{"compound": "ZrPdIn₂", "space_group": "Cmcm", "method": "PBEsol+DMFT", "electronic specific-heat coefficient γ [mJ/(mol K²)]": 6.388}
{"compound": "VFe", "space_group": "Pm3̄m", "method": "PBEsol+DMFT", "electronic specific-heat coefficient γ [mJ/(mol K²)]": 25.08}
{"compound": "Hf₃TiC₄", "space_group": "Cmce", "method": "PBEsol+DMFT", "electronic specific-heat coefficient γ [mJ/(mol K²)]": 4.640}
{"compound": "Co2CuAl2", "space_group": "Fmmm", "method": "PBEsol+DMFT", "electronic specific-heat coefficient γ [mJ/(mol K²)]": 26.255}
{"compound": "TiCoPtCu", "space_group": "F-43m", "method": "PBEsol+DMFT", "electronic specific-heat coefficient γ [mJ/(mol K²)]": 4.800}
{"compound": "Cr₂Au₃Cu", "space_group": "P4/mmm", "system": "keeping the Cr₂Co₃Cu lattice", "method": "PBEsol+DMFT", "electronic specific-heat coefficient γ [mJ/(mol K²)]": 17.268}
{"compound": "Pd₃SeS₅", "space_group": "R3", "system": "biaxially strained by -1% in the (0001) plane", "method": "PBEsol+DMFT", "electronic specific-heat coefficient γ [mJ/(mol K²)]": 7.407}
{"compound": "HfPtNiZn", "space_group": "F4̄3m", "method": "PBEsol+DMFT", "electronic specific-heat coefficient γ [mJ/(mol K²)]": 6.192}
{"compound": "NbS₂", "space_group": "R3̄m", "system": "P = 1 GPa", "method": "PBEsol+DMFT", "electronic specific-heat coefficient γ [mJ/(mol K²)]": 4.998, "experimental value": "NbS2 (P63/mmc): Sommerfeld coefficient = 18.39 mJ/(mol K²) (below 10 K, from the heat capacity, on a polycrystal)"}
{"compound": "Sr₃MnN₃", "space_group": "P6₃/m", "system": "biaxially strained by +0.5% in the (0001) plane", "method": "PBEsol+DMFT", "electronic specific-heat coefficient γ [mJ/(mol K²)]": 46.613}
{"compound": "Gd₂CoAl₄Si₂", "space_group": "I4/mmm", "method": "PBEsol+DMFT", "electronic specific-heat coefficient γ [mJ/(mol K²)]": 5.706}
{"compound": "orthorhombic NiSe₂", "system": "(100) surface, 7.3 Å thin film", "method": "PBEsol+DMFT", "electronic specific-heat coefficient γ [mJ/(mol K²)]": 9.384}
{"compound": "Hf₃ZrFe₄", "space_group": "P4/mmm", "method": "PBEsol+DMFT", "electronic specific-heat coefficient γ [mJ/(mol K²)]": 11.136}
{"compound": "Fe₇Ge", "space_group": "Fm3̄m", "system": "keeping the Ni₇Ge lattice", "method": "PBEsol+DMFT", "electronic specific-heat coefficient γ [mJ/(mol K²)]": 84.64}
{"compound": "TaNb₄", "space_group": "I4/m", "method": "PBEsol+DMFT", "electronic specific-heat coefficient γ [mJ/(mol K²)]": 18.215, "experimental value": "Nb0.8Ta0.2 (alloy, Im-3m): Sommerfeld coefficient = 7.25 mJ/(mol K²)"}
{"compound": "Fe2CoPd", "space_group": "I4/mmm", "system": "on the lattice of Fe2CoNi", "method": "PBEsol+DMFT", "electronic specific-heat coefficient γ [mJ/(mol K²)]": 65.12}